{"formula": "C (graphite 2H, P63/mmc, 4 atoms per cell)", "source": "experimental", "volume of the conventional unit cell [Å³]": 35}
{"formula": "NaZr2NiF11 (C2/m, Z = 2, 293 K, diffraction)", "source": "experimental", "volume of the conventional unit cell [Å³]": 416}
{"formula": "Li5Sn2 (R-3m, hexagonal axes, 21 atoms per cell, diffraction)", "source": "experimental", "volume of the conventional unit cell [Å³]": 386}
{"formula": "BiFeO3 (rhombohedral, R3c, hexagonal axes, 30 atoms per cell, powder, XRD Rietveld)", "source": "experimental", "volume of the conventional unit cell [Å³]": 374}
{"formula": "CeB(SiO4)O (stillwellite, P31, 24 atoms per cell, single crystal, X-ray diffraction)", "source": "experimental", "volume of the conventional unit cell [Å³]": 272}
{"formula": "Ba4LiMo2N7 (P2/c, 56 atoms per cell, diffraction)", "source": "experimental", "volume of the conventional unit cell [Å³]": 1020}
{"formula": "NH4H2AsO4 (KDP type, I-42d, 48 atoms per cell, 298 K)", "source": "experimental", "volume of the conventional unit cell [Å³]": 458}
{"formula": "CoTi (CsCl type, Pm-3m, Z = 1)", "source": "experimental", "volume of the conventional unit cell [Å³]": 27}
{"formula": "RhGe1.5Se1.5 (alloy, trigonal, R-3, hexagonal axes, 96 atoms per cell)", "source": "experimental", "volume of the conventional unit cell [Å³]": 1870}
{"formula": "HoNiC2 (Amm2, Z = 2, polycrystal, 295 K, powder XRD)", "source": "experimental", "volume of the conventional unit cell [Å³]": 96}
{"formula": "Rb2VCuS4 (Fddd, Z = 8, 293 K, diffraction)", "source": "experimental", "volume of the conventional unit cell [Å³]": 1700}
{"formula": "BaRe2H2O9 (P-1, 56 atoms per cell, 292 K, diffraction)", "source": "experimental", "volume of the conventional unit cell [Å³]": 841}
{"formula": "EuFe2P2 (tetragonal ThCr2Si2 type, I4/mmm, Z = 2, 300 K, powder XRD)", "source": "experimental", "volume of the conventional unit cell [Å³]": 164}
{"formula": "CaCO3 (Pnma, Z = 4, diffraction)", "source": "experimental", "volume of the conventional unit cell [Å³]": 227}
{"formula": "Lu2Ni21B6 (Fm-3m, Z = 4, 298 K)", "source": "experimental", "volume of the conventional unit cell [Å³]": 1200}
{"formula": "Yb2C3 (I-43d, 40 atoms per cell)", "source": "experimental", "volume of the conventional unit cell [Å³]": 526}
{"formula": "Cs2NaYBr6 (Fm-3m, 40 atoms per cell)", "source": "experimental", "volume of the conventional unit cell [Å³]": 1440}
{"formula": "Tl2Ba2CuO6 (I4/mmm, 22 atoms per cell, single crystal, single-crystal X-ray diffraction)", "source": "experimental", "volume of the conventional unit cell [Å³]": 348}
{"formula": "Mn3Al10 (P63/mmc, Z = 2)", "source": "experimental", "volume of the conventional unit cell [Å³]": 389}
{"formula": "GaN (hexagonal, P63mc, 4 atoms per cell)", "source": "experimental", "volume of the conventional unit cell [Å³]": 46}
{"formula": "Nb3Ge (A15, Pm-3n, Z = 2)", "source": "experimental", "volume of the conventional unit cell [Å³]": 135}
{"formula": "YbAl2Si2 (P-3m1, Z = 1, 295 K, powder X-ray diffraction)", "source": "experimental", "volume of the conventional unit cell [Å³]": 103}
{"formula": "Na2Cr2O7 (P-1, Z = 2, diffraction)", "source": "experimental", "volume of the conventional unit cell [Å³]": 329}
{"formula": "Ge (P63/mmc, 8 atoms per cell, powder X-ray diffraction refinement)", "source": "experimental", "volume of the conventional unit cell [Å³]": 181}